Formula; Symmetry; Case; Method; Volume per atom [Å³/atom]; measured
Sm₃Ir₃O₁₁; #201; -; r2SCAN meta-GGA; 12.0; -
Zn₃As₂; #137; -; r2SCAN meta-GGA; 20.3; volume = 20.33 Å³/atom (diffraction)
chalcopyrite ZnSnN₂; -; -; r2SCAN meta-GGA; 13.5; -
Ti2P3; P63/mmc; -; r2SCAN meta-GGA; 17.0; -
AgAlBr₂Cl₂; #1; -; r2SCAN+rVV10; 28.8; -
In₃Al₂P₂N₂As; #6; -; DFT (PBEsol); 19.3; -
Y6WO12; R-3; +1% uniaxial strain along [0001]; DFT (PBEsol); 13.3; unstrained Y6WO12 (R-3): volume = 13.45 Å³/atom (diffraction)
VAl; #166; -; r2SCAN meta-GGA; 14.4; -
TlPmMgBr₆; #163; -; r2SCAN+rVV10; 34.4; -
Cs2GeBr5F; I4mm; -; r2SCAN+rVV10; 32.4; -
NbCoMo₄; #35; +2.4% biaxial strain in the (001) plane; r2SCAN meta-GGA; 15.4; -
Ba3ZrTi2O9; Amm2; at 3 GPa; r2SCAN meta-GGA; 13.2; -
C15 ZrCo₂; #227; -0.8% uniaxial strain along [001]; DFT-LDA; 12.7; unstrained ZrCo2 (Fd-3m): volume = 13.89 Å³/atom (diffraction)
Nb₆MoRu; #139; -; DFT (PBEsol); 16.6; -
LaMgIr2Ge2; P-3m1; -; r2SCAN meta-GGA; 19.0; -
In₃Te₂Se₂; #166; -; r2SCAN+rVV10; 28.2; -